DFT results

r2SCAN+rVV10 predicts that monoclinic Sr<sub>8</sub>As<sub>2</sub>N<sub>3</sub> [No. 12] has a mean atomic volume of 29 Å³ per atom.

DFT (PBEsol) predicts that tetragonal Cu<sub>4</sub>SnSb [No. 99] has a minimum optical phonon frequency ω<sub>min</sub> at the Γ point (imaginary modes negative) of 79.14 cm-1.

r2SCAN meta-GGA gives rhombohedral Bi<sub>6</sub>AmO<sub>12</sub> [No. 148] a ΔE<sub>f</sub> of -1.5 eV per atom.

r2SCAN meta-GGA gives monoclinic Ca<sub>3</sub>CoC<sub>4</sub> [No. 12] (+1% biaxial strain in the (100) plane, other dimensions held) a mean nearest-neighbor separation of 1.840 Å, a d<sub>min</sub>(Co–first shell) of 1.803 Å and a longest Co–X distance (X = first-shell neighbor) of 1.803 Å.

r2SCAN+rVV10 predicts that orthorhombic CsAg<sub>2</sub>I<sub>3</sub> [No. 62] has a mean atomic volume of 39 Å³ per atom. As measured, it has a volume of 39.52 Å³/atom (diffraction).

r2SCAN+rVV10 gives tetragonal Sn<sub>5</sub>AsTe<sub>4</sub> [No. 79] an optical dielectric constant (real part, 633 nm) of -23 and an imaginary part of the dielectric constant at a wavelength of 633 nm of 51.

r2SCAN+SOC predicts that electrons in orthorhombic GeS [Pnma] has a maximum S²σ/τ at 300 K of 25 ×10¹⁰ W/(m K² s), a maximum S²σ/τ at 600 K of 61 ×10¹⁰ W/(m K² s) and a maximum S²σ/τ at 900 K of 95 ×10¹⁰ W/(m K² s).

HISS gives tetragonal LaScGa<sub>2</sub> [No. 123] (+1% uniaxial strain along [001]) (remark: without LO-TO splitting) a highest Γ-point phonon frequency of 207 cm-1.

r2SCAN+rVV10 gives SnGeO [Ama2] a magnetic moment per atom of 0.0 μB per atom.

r2SCAN meta-GGA predicts that hexagonal LaMgPd [No. 189] has an average on-site harmonic force constant for lanthanum of 68 N/m, an average on-site harmonic force constant for magnesium of 63 N/m and an average on-site harmonic force constant for palladium of 44 N/m.

r2SCAN meta-GGA gives monoclinic SrY<sub>3</sub>Si<sub>4</sub> [No. 11] a mean atomic volume of 23 Å³ per atom.

r2SCAN meta-GGA gives orthorhombic MgPdTe [No. 62] a solar absorptance of an opaque sample of 62 %, a visible light transmittance of a 10 nm film of 41 %, a width of the hyperbolic frequency range of 0.00 eV and an absorptive part ε<sub>2</sub> of the interband dielectric function averaged from 800 to 2500 nm of 7.6.

HSE06 hybrid DFT predicts that a (11-20)-oriented film of PdSnSe<sub>2</sub> (about 8 Å thick (on the ordered crystal's own axes)) has a work function Φ of 4.6 eV.

OFR2 predicts that orthorhombic Mo<sub>2</sub>WPt<sub>6</sub>Cu<sub>3</sub> [No. 65] has a near-Fermi-level density of states (DOS, window half-width ≈ 0.4 eV) of 0.564 states/eV per atom.

r2SCAN meta-GGA predicts that MgV2O5 [Cmcm] (+1.2% uniaxial strain along [001]) has a longest O–X distance (X = first-shell neighbor) of 2.026 Å and a mean lateral strain ε<sub>lat</sub> of -0.370 %.

r2SCAN meta-GGA predicts that orthorhombic Y<sub>6</sub>ScPd<sub>3</sub> [No. 36] has a mean Y Bader volume of 21.0 Å³, a mean Sc Bader volume of 26.5 Å³ and a mean Pd Bader volume of 38.4 Å³.

r2SCAN meta-GGA gives tetragonal BeGeB<sub>2</sub>N<sub>4</sub> [No. 82] a mean atomic volume of 7 Å³ per atom.

r2SCAN shifted to the HSE06 gap predicts that trigonal EuCuTeO<sub>6</sub> [No. 163] has a refractive index at 589 nm (E ⊥ c) of 2.33 and a refractive index along the c axis at 589 nm of 2.21.

HSE06+SOC gives holes in Cu2CdGeTe4 [I-42m] a thermopower S with 1e+18 carriers/cm³ at 600 K of 433 uV/K, a thermopower S with 1e+19 carriers/cm³ at 600 K of 326 uV/K, a thermopower S with 1e+20 carriers/cm³ at 600 K of 151 uV/K and a thermopower S with 1e+21 carriers/cm³ at 600 K of 55 uV/K.

r2SCAN meta-GGA predicts that monoclinic Ti<sub>8</sub>CN<sub>2</sub> [No. 12] has a modulus of elasticity in shear of 95.8 GPa, a Young's modulus E of 241 GPa, a lateral contraction ratio ν of 0.26, a ρ<sub>calc</sub> of 4.68 g/cc, a bulk modulus B of 166 GPa and a universal elastic anisotropy index of 0.22.

HSE06+SOC gives conduction electrons in tetragonal Ba<sub>3</sub>Hf<sub>2</sub>O<sub>7</sub> [No. 139] a thermopower S with 1e+18 carriers/cm³ at 300 K of -497 uV/K, a thermopower S with 1e+19 carriers/cm³ at 300 K of -302 uV/K, a thermopower S with 1e+20 carriers/cm³ at 300 K of -143 uV/K and a thermopower S with 1e+21 carriers/cm³ at 300 K of -55 uV/K.

r2SCAN meta-GGA gives Ca3Ni2Ge7 [Cmmm] an imaginary part of the interband dielectric function at 0.5 eV of 86, an imaginary part of the interband dielectric function at 0.75 eV of 40, an imaginary part of the interband dielectric function at 1 eV of 32, an imaginary part of the interband dielectric function at 1.25 eV of 30, an imaginary part of the interband dielectric function at 1.5 eV of 25 and an imaginary part of the interband dielectric function at 2 eV of 16.

r2SCAN shifted to the HSE06 gap predicts that monoclinic Ba<sub>2</sub>Sb<sub>2</sub>O<sub>5</sub> [No. 14] has a RI at 589 nm (vibration direction 26° from a) of 2.14, a refractive index along the b axis at 589 nm of 2.19 and a refractive index (589 nm, 21° from c) of 2.32.

r2SCAN meta-GGA gives Ag2MgF8 [P21/c] a b-axis hole mass m<sub>h</sub>,b of 1.4 m_e and a hole mass along an axis tilted 25° from [101] of 16 m_e.